formula	symmetry	theory	result	lab value
Co₂Er₃Ge₄	C2/m	DFT-r2SCAN	mean Er Bader volume 15.8 Å³; mean Co Bader volume 14.4 Å³; mean Ge Bader volume 21.8 Å³	-
Cr₂N₃Ti₂	I4/mmm	PBEsol+DMFT	calculated E_gap 0.00 eV	-
Cu₂S₂Sr	I4/mmm	r²SCAN shifted to the HSE06 gap	ordinary index n_o at 589 nm (E ⊥ c) 3.01; n_c(589 nm) 3.08	-
Tl2PaF7	C2/c	DFT-r2SCAN	EFG V_zz (Tl) -4.06 ×10²¹ V/m²; EFG asymmetry (Tl) 0.73; EFG V_zz (Pa) 45.9 ×10²¹ V/m²; EFG asymmetry (Pa) 0.39	-
MnO₅Sr₂Ti	Ima2	r²SCAN+U	largest atomic magnetic moment 3.93 μB; saturation magnetisation μ_0M_s 0.00 T; magnetic energy difference ΔE = E_other − E_FM (lowest-energy other order) -40 meV per magnetic atom	-
Bi₂LaLi	P4/nmm	DFT-r2SCAN	ΔH_f -0.90 eV/atom	-
TiNiRhAu	Pmmm	DFT-r2SCAN	3d-projected local density of states at the Fermi level per eV per titanium atom 0.31; 3d-projected local density of states at the Fermi level per eV per nickel atom 0.092; 4d-projected local density of states at the Fermi level per eV per rhodium atom 0.057; 5d-projected local density of states at the Fermi level per eV per gold atom 0.023	-
Br₈CeNa₂Pu	P2/m	DFT-HSE06	highest Pu on-site moment magnitude within atom-centered spheres 4.79 μB; highest Ce on-site moment magnitude within atom-centered spheres 0.99 μB	-
NiRuTi₄	P4/mmm	DFT-r2SCAN	free-carrier plasma energy without interband screening 4.05 eV; unscreened plasma energy (minimum over polarisation directions) 3.02 eV; lowest plasmon energy 11.52 eV; solar absorptance of an opaque sample 41 %; daylight transmission at 10 nm thickness 16 %; width of the hyperbolic region 0.00 eV	-
Ba₃Cl₂O₅Yb₂	I4/mmm	DFT-r2SCAN	number of 2p electrons per oxygen atom in filled states 5.1; centre of gravity of the occupied O 2p states with respect to the top of the valence band -2.15 eV; number of 3p electrons per chlorine atom in filled states 5.7; centre of gravity of the occupied Cl 3p states with respect to the top of the valence band -3.57 eV	-
C₅H₁₁KO₈S	P2₁	r²SCAN+rVV10	energy separation between the two highest valence bands 0.00 eV	-
AlPt₃	P4/mbm	DFT-r2SCAN	ΔH_f -0.74 eV/atom	formation enthalpy -280 kJ/mol (quoted from the de Boer 1988 and Pretorius 1991 compilations)